First-principles data

r2SCAN run on Fe₅Co₃ [P4/mmm] finished: energy of formation = -0.18 eV per atom
r²SCAN+U run on Mn₅Si₂O₁₀ [P2₁/c] finished: field gradient Vzz (Si) = -1.23 ×10²¹ V/m², field gradient's asymmetry (Si) = 0.27
r²SCAN+rVV10 run on cubic TiC (100)/orthorhombic Sr₂In₂O₅ (100) finished: shortest distance across = 1.84 Å
r2SCAN run on RbDyW2O8 [P-3m1] finished: distance to the next valence band = 0.00 eV
PBEsol run on Ca₄Se₂BrCl₃ [Cm] finished: lowest optical phonon at the zone centre (negative if imaginary) = 70.20 cm⁻¹, mean electronic relative permittivity = 3.689, long-wavelength refractive index (mean over directions) = 1.921
r²SCAN+U run on ferberite (FeWO₄) finished: density = 7.46 g/cm³, energy above competing phases = -78 meV/atom [observed: density 7.391 g/cm³ (monoclinic)]
r²SCAN+U run on Y₄CoCr₃O₁₂ [P1̄] finished: elastic constant (C24) = 2.4 GPa, elastic constant (C25) = -1.6 GPa, elastic constant (C26) = 3.5 GPa, elastic constant (C34) = -0.1 GPa, elastic constant (C35) = 2.5 GPa, elastic constant (C36) = -0.3 GPa
r2SCAN run on Pt3CuZn2 [P4/mmm] finished: absorption of a small sphere in water (400 to 700 nm) = 18 μm²/μm³, absorption of a small sphere in water (700 to 1350 nm) = 5.8 μm²/μm³
rVV10 run on NbSe₂H [R3m] finished: highest zone-centre vibration of the computed cell = 1205 cm⁻¹
r2SCAN run on Ca₂Pt₃InGa₄ [P4̄m2] finished: plasma frequency = 5.18 eV, rms Fermi velocity = 6.78 ×10⁵ m/s, resistivity times mean free path = 12.6 ×10⁻¹⁶ Ω m², lowest plasma frequency = 3.33 eV, highest plasma frequency = 5.90 eV, resistivity times mean free path along best axis = 9.78 ×10⁻¹⁶ Ω m²
r²SCAN+rVV10 run on BaYS₂ [R3̄m] finished: field gradient Vzz (Ba) = -8.73 ×10²¹ V/m², field gradient's asymmetry (Ba) = 0.00, quadrupole coupling size (Ba) = 49.8 MHz, highest NQR line (Ba) = 24.9 MHz, field gradient Vzz (Y) = 1.41 ×10²¹ V/m², field gradient's asymmetry (Y) = 0.00
r2SCAN run on wurtzite InP [P6₃mc] finished: largest acousto-optic figure of merit for longitudinal sound = 42.58 10⁻¹⁵ s³/kg, largest Brillouin figure n⁷p²/ρv = 603.2 10⁻⁹ m² s/kg, change of the mean refractive index with pressure = -20.15 10⁻³ per GPa, largest stress-optic coefficient = 20.52 per TPa
HSE06 run on SrLuIO₆ [P3̄1c] finished: theoretical band gap = 4.45 eV
HSE06 run on In₃AsSe₆ [P1̄], Mg_{In}, 2i site at (0.35, 0.64, 0.64) (remark: further charges may be stable) finished: transition level above valence band (+1/-1) = 0.16 eV, transition level below conduction band (+1/-1) = 1.25 eV
r2SCAN run on Sr₂BeUS₅ [Cmc2₁] finished: energy of formation = -1.94 eV per atom
r2SCAN run on PbY₂O₅ [Pnma] finished: density = 6.80 g/cm³, energy above competing phases = 60 meV/atom, cohesive energy = 5.90 eV/atom
r2SCAN run on Ca₂Zn₂In₃ [Cmcm] finished: interband ε2 (0.5 eV) = 76, interband ε2 (0.75 eV) = 45, interband ε2 (1 eV) = 25, interband ε2 (1.25 eV) = 20, interband ε2 (1.5 eV) = 25, interband ε2 (2 eV) = 24
r²SCAN+rVV10 run on Fr₂TcCl₆ [Fm3̄m] finished: field gradient Vzz (Fr) = 0.086 ×10²¹ V/m², field gradient's asymmetry (Fr) = 0.00, field gradient Vzz (Tc) = 0.00 ×10²¹ V/m², field gradient Vzz (Cl) = 14.7 ×10²¹ V/m², field gradient's asymmetry (Cl) = 0.00, quadrupole coupling size (Cl) = 29.0 MHz
SevenNet-l3i5 (machine-learned potential) run on IrCuO₄ [Cmmm] finished: lowest optical phonon at the zone centre (negative if imaginary) = 67.60 cm⁻¹
r2SCAN run on MgPdCuSn [F4̄3m] (remark: metallic, and in good metals electrons carry most of the heat) finished: bulk over shear modulus = 3.27, longitudinal sound speed = 4.40 km/s, transverse sound speed = 2.05 km/s, mean sound speed = 2.31 km/s, Debye temperature = 271 K, minimum lattice thermal conductivity = 0.74 W/(m K)
r²SCAN+rVV10 run on LuScS₂Cl₂ [Pmm2] finished: electrons per atom (filled shells, Cl 3p) = 5.4, band centre from the valence band top (filled shells, Cl 3p) = -2.72 eV
r²SCAN+rVV10 shifted to the HSE06 gap run on La₄O₄ICl₃ [P4mm] finished: onset of direct absorption at 1 per μm = 5.25 eV, theoretical onset above band gap = 0.43 eV, onset of direct absorption at 10 per μm = 6.06 eV, direct absorption at 589 nm = 0.00 per μm, efficiency of an ideal solar cell 0.5 μm thick by direct absorption = 0.0 %
r2SCAN run on BaSrMg₁₀ [Pmmm] (remark: metallic, and in good metals electrons carry most of the heat) finished: bulk over shear modulus = 1.48, longitudinal sound speed = 5.02 km/s, transverse sound speed = 3.00 km/s, mean sound speed = 3.32 km/s, Debye temperature = 323 K, minimum lattice thermal conductivity = 0.66 W/(m K)
LDA run on OII-HfO₂, (001) plane strained biaxially by +2.4% finished: volume = 9.8 Å³ per atom [observed: unstrained HfO2 (P21/c): volume 11.53 Å³/atom (diffraction)]
r²SCAN+U run on Eu₃Mn₂CmO₈ [Amm2] finished: sizes of spin moments (with spin-orbit coupling, Eu) = 6.33 μB, sizes of spin moments (with spin-orbit coupling, Mn) = 3.36 μB, sizes of spin moments (with spin-orbit coupling, Cm) = 6.14 μB, net spin moment (with spin-orbit coupling) = 18.20 μB per formula unit
r2SCAN run on Ca₂Mg₅Au₃ [Cmc2₁] finished: mean Bader charge (Ca) = 1.36 e, mean Bader charge (Mg) = 1.27 e, mean Bader charge (Au) = -3.03 e
r2SCAN run on CuZn₂GaS₄ [I4̄2m] (remark: without LO-TO splitting) finished: top optical phonon = 354 cm⁻¹
PET-OMat-S+D3(BJ) (machine-learned potential) run on HfSSe, sheet, two layers, turned 180°, Se over S finished: binding energy of the two layers = 0.246 J/m²
r²SCAN with HSE06 band edges run on AgAlGe₂O₆ [C2/c], V_{Ag} (remark: further charges may be stable) finished: emission width at 300 K (electron capture at charge 0) = 0.61 eV
r²SCAN+rVV10 run on C₁₆H₁₁FO₄ [P1̄] finished: energy of formation = -0.27 eV per atom
r²SCAN+rVV10 with HSE06 band edges run on Ga(010) on Nb2O5(111) (B-type pentoxide structure) finished: electron barrier = 0.36 eV
r2SCAN run on ScRuZn₄ [F4̄3m] finished: field gradient Vzz (Sc) = 0.00 ×10²¹ V/m², field gradient Vzz (Ru) = 0.00 ×10²¹ V/m², field gradient Vzz (Zn) = 1.79 ×10²¹ V/m², field gradient's asymmetry (Zn) = 0.00, quadrupole coupling size (Zn) = 5.29 MHz, highest NQR line (Zn) = 1.59 MHz